Simulation summary

Co2Ir2Ni [No. 8] by PBEsol+DMFT => Sommerfeld coefficient γ 32.350 mJ/(mol K²)
TiAg2Al [No. 123] by PBEsol+DMFT => Sommerfeld coefficient γ 13.040 mJ/(mol K²)
BaNiZnAs2 [No. 119] by PBEsol+DMFT => Sommerfeld coefficient γ 9.935 mJ/(mol K²)
VNb2N3 [Cm] by PBEsol+DMFT => Sommerfeld coefficient γ 1.296 mJ/(mol K²)
TaRuPt4 [No. 216], same cell size and shape as TaRuNi4 by PBEsol+DMFT => Sommerfeld coefficient γ 15.768 mJ/(mol K²)
body-centered cubic V by PBEsol+DMFT => Sommerfeld coefficient γ 5.573 mJ/(mol K²) [lab value: Sommerfeld coefficient 9.82 mJ/(mol K²)]
Pd2AuIn [No. 123] by PBEsol+DMFT => Sommerfeld coefficient γ 1.704 mJ/(mol K²)
WIrNi4 [No. 216] by PBEsol+DMFT => Sommerfeld coefficient γ 24.978 mJ/(mol K²)
Nb2GaC MAX phase [No. 194] by PBEsol+DMFT => Sommerfeld coefficient γ 4.584 mJ/(mol K²)
Co3Sn4 [R-3m], on the lattice of Rh3Sn4 by PBEsol+DMFT => Sommerfeld coefficient γ 40.845 mJ/(mol K²)
CoSn2 [No. 140] by PBEsol+DMFT => Sommerfeld coefficient γ 4.971 mJ/(mol K²)
PtPd2 [No. 164] by PBEsol+DMFT => Sommerfeld coefficient γ 11.847 mJ/(mol K²)
Sc5Nb2O12 [C2/m], -1.5% biaxial strain in the (100) plane, other dimensions held by PBEsol+DMFT => Sommerfeld coefficient γ 2.85 mJ/(mol K²)
infinite-layer CaCuO2 by PBEsol+DMFT => Sommerfeld coefficient γ 3.808 mJ/(mol K²)
Zr5VRu4 (110) surface [No. 123], 4.6 Å thick by PBEsol+DMFT (remark: not the ground state) => Sommerfeld coefficient γ 35.43 mJ/(mol K²)
CuNb2S5O [No. 1] by PBEsol+DMFT => Sommerfeld coefficient γ 7.119 mJ/(mol K²)
Ba2Pt2RhAuB4 [No. 21] by PBEsol+DMFT => Sommerfeld coefficient γ 7.76 mJ/(mol K²)
MgNi4As2 (001) surface [No. 136], 3.7 Å thick by PBEsol+DMFT => Sommerfeld coefficient γ 31.038 mJ/(mol K²)
W2Mo2CrN5 [No. 187], ordering with P3m1 symmetry, 18% of pairs unlike by PBEsol+DMFT => Sommerfeld coefficient γ 28.16 mJ/(mol K²)
MgTiAuZn [No. 216] by PBEsol+DMFT => Sommerfeld coefficient γ 6.484 mJ/(mol K²)
TiTe2 [P63/mmc] by PBEsol+DMFT => Sommerfeld coefficient γ 3.969 mJ/(mol K²)
HfZrTiTe6 [No. 156] by PBEsol+DMFT => Sommerfeld coefficient γ 7.605 mJ/(mol K²)
Sc2ZrTaNi8Ga4 [No. 44] by PBEsol+DMFT => Sommerfeld coefficient γ 31.36 mJ/(mol K²)
RuCo2GeSi2 [P4mm] by PBEsol+DMFT => Sommerfeld coefficient γ 17.526 mJ/(mol K²)
Sb2CuCS2 [No. 156] by PBEsol+DMFT => Sommerfeld coefficient γ 4.878 mJ/(mol K²)
Nb6RhNi [Pm-3] by PBEsol+DMFT => Sommerfeld coefficient γ 12.168 mJ/(mol K²)
NiO2F [No. 20] by PBEsol+DMFT => Sommerfeld coefficient γ 29.936 mJ/(mol K²)
Zr4Pt2NiPd [No. 6], -0.8% biaxial strain parallel to (001) by PBEsol+DMFT => Sommerfeld coefficient γ 14.944 mJ/(mol K²)
LaCrO4 [No. 15], same cell size and shape as LaMoO4 by PBEsol+DMFT => Sommerfeld coefficient γ 34.860 mJ/(mol K²)
RuO2 [P42/mnm] by PBEsol+DMFT => Sommerfeld coefficient γ 13.647 mJ/(mol K²) [lab value: Sommerfeld coefficient 5.13 mJ/(mol K²) (from 1.1 to 10 K, from the heat capacity, on a single crystal)]
Ti2InN MAX phase, +0.8% biaxial strain parallel to (10-10) by PBEsol+DMFT => Sommerfeld coefficient γ 7.516 mJ/(mol K²)
TaNbN2 [Pbcm], 2 + 2 superlattice by PBEsol+DMFT => Sommerfeld coefficient γ 2.044 mJ/(mol K²)